Calculated properties

Crystal & Symmetry & Case & measured & Theory & Remark & Result \\
\hline
ZrSi on ZnSe(110) & - & - & - & r2SCAN with HSE06 band edges & this method failed a lab check: a barrier's change between two contacts on one III–V crystal; this method failed a lab check: a barrier's change between two nitrides or other such compounds on Si or Ge & electron barrier height 0.541 eV; hole barrier height 1.75 eV \\
ZnPdTeO6 & P-31c & - & - & r2SCAN meta-GGA & - & Zn phonon band center 141 1/cm; Pd phonon band center 278 1/cm; Te phonon band center 249 1/cm; O phonon band center 481 1/cm \\
Si₃As₄ & C2/m & temperature: 300 & - & HSE06 hybrid DFT & - & κL along the highest-κL direction (BTE, HSE06, 300 K) 42.04 W/m-K; isotopically pure mean κL at 300 K (HSE06, BTE) 19.58 W/m-K; proportion of heat-carrying phonon scattering due to 4-phonon interactions at 300 K (Peierls-Boltzmann equation, HSE06 hybrid functional) 7.3 %; MFP below which phonons contribute 50% of κ_lat at 300 K (HSE06, BTE) 148.1 nm; 300 K lattice thermal conductivity (LTC) along a from the Peierls–Boltzmann equation using HSE06 5.63 W/m-K; lattice contribution to the thermal conductivity along b at 300 K (Boltzmann transport, HSE06 hybrid functional) 42.04 W/m-K \\
NbMo3S2Se6 & P3m1 & - & - & rVV10 & - & wavenumber of the lowest-lying optical phonon at the Brillouin zone centre (negative if imaginary) 15.31 1/cm \\
BSe & R3m & - & - & r2SCAN+rVV10 & - & upper limit of the energy barrier to polarisation reversal 404 meV per atom; upper bound to the double-well depth of the polar distortion -18.2 meV per atom; excess energy of the non-polar reference phase over the polar crystal -18.2 meV per atom \\
beta-dimolybdenum nitride & - & - & - & r2SCAN meta-GGA & - & ρλ along the worst axis 8.96 ×10⁻¹⁶ Ω m² \\
silver scandium zirconium sulfide AgScZrS₄ & Imma & at 300 K & - & r2SCAN meta-GGA & - & third-order force as a percentage of the second-order force for classical thermal displacements 21; percent of heat-carrying phonon scattering due to four-phonon processes 10; off-diagonal contribution to lattice thermal conductivity in percent 11 \\
cubic strontium titanate & - & +1.2% biaxial strain in the (111) plane & unstrained SrTiO3 (perovskite, Pm-3m): smallest direct gap 3.75 eV (ellipsometry) & HSE06 hybrid DFT & - & theoretical Eg (direct) 3.571 eV \\
CdH10C8O12 & P-1 & - & - & HSE06 hybrid DFT & - & theoretical smallest valence-to-conduction band separation at the same k-point 4.10 eV; theoretical electronic band gap Eg with SOC included 4.10 eV \\
tungsten rhodium carbide W₂RhC & P6₃/mmc & - & - & DFT-LDA & - & mean atomic volume 12.6 Å^3/atom \\
Ca₂Pd₇ intermetallic & R3̄m & - & - & r2SCAN meta-GGA & - & ρλ along the worst axis 18.4 ×10⁻¹⁶ Ω m²; transport spin polarization 5 % \\
La₂CoRuAl₆ intermetallic & Fm3̄m & - & - & r2SCAN meta-GGA & - & volume magnetization μ0M 0.021 T; electron spin polarisation at εF 19 % \\
CaTeF₆ & Fm3̄m & - & - & r2SCAN meta-GGA & has imaginary modes; without LO-TO splitting & maximum zone-center phonon frequency (no LO-TO splitting) 576 1/cm \\
Ta₂MoCo₅ intermetallic & Pmmm & - & - & GGA-PBEsol & - & mean atomic volume 12.3 Å^3/atom \\
Ca2MnAs2 & Ibam & - & - & r2SCAN meta-GGA & - & energy above hull (E_hull) 0.0 meV per atom; energy of cohesion 3.80 eV per atom; volumetric mass density 3.94 g/cc \\
lead bromide & Fm3̄m & - & PbBr2 (Pnma): volume 30.32 Å³/atom (diffraction) & r2SCAN meta-GGA & - & mean atomic volume 33.4 Å^3/atom \\